Simulation summary

Compound  Space group  System  Functional  Remark  Result  experiment
LiTl2CeBr6  P2_1/c  -  r²SCAN+U  -  electrons per atom (filled shells, Tl 6s) 2.0; band centre from the valence band top (filled shells, Tl 6s) -4.11 eV; electrons per atom (filled shells, Tl 6p) 0.7; electrons per atom (filled shells, Ce 5d) 1.6; electrons per atom (filled shells, Ce 4f) 1.2; band centre from the valence band top (filled shells, Ce 4f) -0.14 eV  -
ZrRh3(100)/SnO(001)  -  -  r²SCAN+rVV10  this method failed a lab check: work of separation  work of separation 2.31 J/m²  -
TiTa2Rh  P4mm  -  r2SCAN  -  states at Fermi level with spin-orbit coupling 0.56 per eV per atom; cohesive energy with spin-orbit coupling 6.62 eV/atom  -
Hf2In  I4/mmm  -  r2SCAN  -  elastic constant (C11) 131 GPa; elastic constant (C12) 116 GPa; elastic constant (C13) 104 GPa; elastic constant (C33) 126 GPa; elastic constant (C44) 110 GPa; elastic constant (C66) 74.8 GPa  -
Ni2VGe  P4/mmm  -  r²SCAN with spin–orbit coupling  -  spin magnetisation 0.58 T  -
GeP  P-3m1  -  r²SCAN+rVV10  -  mean Bader basin volume (Ge) 17.4 Å³; mean Bader basin volume (P) 21.7 Å³  -
Cu3TaSe3Te  R3m  -  AM05+U  -  hole mass (harmonic mean over directions) 0.531 m_e  -
Cu3Au-type VPt3  -  Ag at the Pt position (Ag(Pt)), 1 of 24 replaced  PET-OMat-S (machine-learned potential)  -  substitution energy 1.16 eV  -
Pd3P2S8  P-3m1  -  HSE06  -  calculated band gap 2.60 eV  band gap 2.12 eV
LaRh6SiAs3  P-6m2  -  r2SCAN  -  field gradient Vzz (As) 5.01 ×10²¹ V/m²; field gradient's asymmetry (As) 0.42; quadrupole coupling size (As) 37.7 MHz; highest NQR line (As) 19.4 MHz  -
La2Ir4AuSb3  P-4m2  -  r2SCAN  -  unscreened plasma energy of free electrons 2.96 eV; least unscreened plasma energy over polarisations 2.02 eV; lowest plasmon 13.96 eV; sunlight absorbed by an opaque piece 49 %; daylight through a 10 nm film 26 %; width of hyperbolic range 0.00 eV  -
Ca12Al14O33  I-4  -  r2SCAN  -  elastic constant (C11) 184 GPa; elastic constant (C12) 63.7 GPa; elastic constant (C13) 67.6 GPa; elastic constant (C33) 183 GPa; elastic constant (C44) 50.3 GPa; elastic constant (C66) 51.4 GPa  -